Simulation summary

GGA-PBEsol predicts that ZrSiC<sub>2</sub> (R3m) has a calculated minimum direct energy gap of 0.968 eV.
r2SCAN+rVV10 predicts that Tl<sub>3</sub>O<sub>2</sub> (P-3m1) (remark: the magnetic order is undecided) has a highest magnetic moment on any atom of 0.10 μ_B, a μ_0M_s of 0.03 T, a magnitude of the spin polarization at the Fermi level of 7 % and an energetic preference for ferromagnetism over the lowest-lying alternative ordering of 1 meV per magnetic atom.
r²SCAN predicts that CaZnGe (P-6m2) has a calculated band gap E<sub>g</sub> of 0.00 eV.
GGA-PBEsol predicts that hexagonal cadmium telluride has a VRH shear modulus G of 13.59 GPa, a Young's modulus (Voigt–Reuss–Hill average) of 36.77 GPa, an energy difference ΔE with respect to the zincblende phase of 4.15 meV/atom, a Hill-averaged Poisson ratio of 0.353 and a polycrystalline longitudinal sound velocity of 3.210 km s⁻¹. Experiment gives CdTe (F-43m) a shear modulus of 14.2 GPa and a Young's modulus of 38.4 GPa. Experiment gives CdTe (zincblende, F-43m) a Poisson's ratio of 0.41 and a longitudinal speed of sound of 3.35 km/s.
r2SCAN+rVV10 predicts that BaCuBr<sub>3</sub> (Ama2) has a net spin moment of 0.00 Bohr magnetons per atom.
r2SCAN+rVV10 gives 4H-gallium(III) phosphide (P6<sub>3</sub>mc) a volume per atom of 20.1 Å³ per atom. Experimentally, GaP (F-43m) has a volume of 20.24 Å³/atom (diffraction).
r²SCAN predicts that ThZrMn<sub>4</sub> (Cmc2<sub>1</sub>) has a volume per atom of 18.5 Å³ per atom.
r²SCAN gives a sheet of Hf2Zr2S5Se3 (Cm) (1 layer) (remark: doubtful: it includes the strain energy of another functional's geometry) a formation energy from the elements of -1.70 eV/atom.